Simulation summary

Compound; Space group; System; Functional; Remark; Energy of formation [eV per atom]; expt.
Y₀.₅Mg₀.₅S; Fm3̄m; random substitutional alloy; r2SCAN; -; -1.89; -
NbRuIr₂; P4/mmm; -; r2SCAN; -; -0.55; -
Ti₂GaN; R3̄m; -; PBEsol; -; -1.30; -
ThHf₄N₆; Cmcm; -; r2SCAN; -; -1.92; -
SrMg2P2; I4/mmm; -; LDA; doubtful: it includes the strain energy of another functional's geometry; -0.88; -
In₅NAs₃Sb; R3m; -; SevenNet-0 (machine-learned potential); -; 0.02; -
Ti₂Cu₃; P4/nmm; -; r2SCAN; -; -0.14; formation enthalpy -46.8 kJ/mol (calorimetry)
La₈RhIr₅; I4̄; -; r2SCAN; -; -0.76; -
LiN₃; C2/m; -; r2SCANh; -; -0.13; formation enthalpy 10.8 kJ/mol (298 K)
NaCdP; P6₃/mmc; -; r2SCAN+rVV10+SOC; -; -0.38; -
Ir2PtCu2Al3; Cmm2; -; LDA; -; -0.51; -
BaBi2Nb2O9; I4/mmm; -; HSE06; -; -2.27; -